Computed values

[r²SCAN-L] D022 Ni3V (No. 139): volume per atom = 11.1 Å^3/atom [experimental value: volume = 11.31 Å³/atom (diffraction)]
[r²SCAN] B2Mg2Rh5Ta (No. 127): electronic density of states at the Fermi level N(EF) = 0.24 per eV per atom
[r²SCAN] La3YNi8 (R3m): modulus of rigidity = 35.3 GPa, Young's modulus E = 95.9 GPa, Poisson's ratio = 0.36, density ρ = 8.45 g/cc, incompressibility K = 114 GPa, AU = 0.13
[r²SCAN] Ca5LaSr4 (No. 123): volume scaling exponent of the magnetic moment = 1.82, incompressibility K = 15.4 GPa
[PET-MAD-S 1.6+D3(BJ) (machine-learned potential)] GaInSTe (No. 164), -1.5% biaxial strain parallel to (0001) (remark: without LO-TO splitting): maximum zone-center phonon frequency (no LO-TO splitting) = 302 cm⁻¹
[r²SCAN+rVV10] AlBiSr (No. 62): imaginary part of the interband dielectric function at 3 eV = 14, imaginary part of the interband dielectric function at 5 eV = 6.0
[HSE06] AlN (aluminium nitride), Ag-on-Al substitution: (+1/0) defect level above the top of the valence band = 1.03 eV, (+1/0) defect level below the bottom of the conduction band = 4.57 eV, (0/−1) defect level above the top of the valence band = 1.69 eV, (0/−1) defect level below the bottom of the conduction band = 3.91 eV, (−1/−2) defect level above the top of the valence band = 2.49 eV, (−1/−2) defect level below the bottom of the conduction band = 3.11 eV
[r²SCAN] AuCa5 (No. 62): Ca 3d PDOS at EF (states/eV/Ca atom) = 0.73, Au 5d PDOS at EF (states/eV/Au atom) = 0.031